Calculated properties

With MACE-MPA-0 (machine-learned potential), we obtain for Al₅N₂PAs₂ in R3m a shear modulus (Hill average) of 33.35 GPa, a Young's modulus (Hill average) of 89.58 GPa, an elastic constant C11 of 123.5 GPa, an elastic constant C12 of 73.20 GPa, an elastic constant C13 of 63.68 GPa and an elastic constant C33 of 230.9 GPa.

Experimentally, Tl4PbTe3 (I4/mcm) has a band gap of 0.19 eV (tetragonal, single crystal, ellipsometry / UV-vis diffuse reflectance). With rev-vdW-DF2, we obtain for Tl₄PbTe₃ in I4/mcm a computed band gap of 0.10 eV.

With r2SCAN+rVV10, we obtain for NbW₃S₈ in Pmm2 a reflectance (450 nm) of 40 %, a reflectance (550 nm) of 33 %, a reflectance (633 nm) of 32 % and a reflectance (650 nm) of 32 %.

With r2SCAN, we obtain for Sc₆Ru₅Ge in Immm a reflectance (450 nm) of 40 %, a reflectance (550 nm) of 46 %, a reflectance (633 nm) of 47 % and a reflectance (650 nm) of 49 %.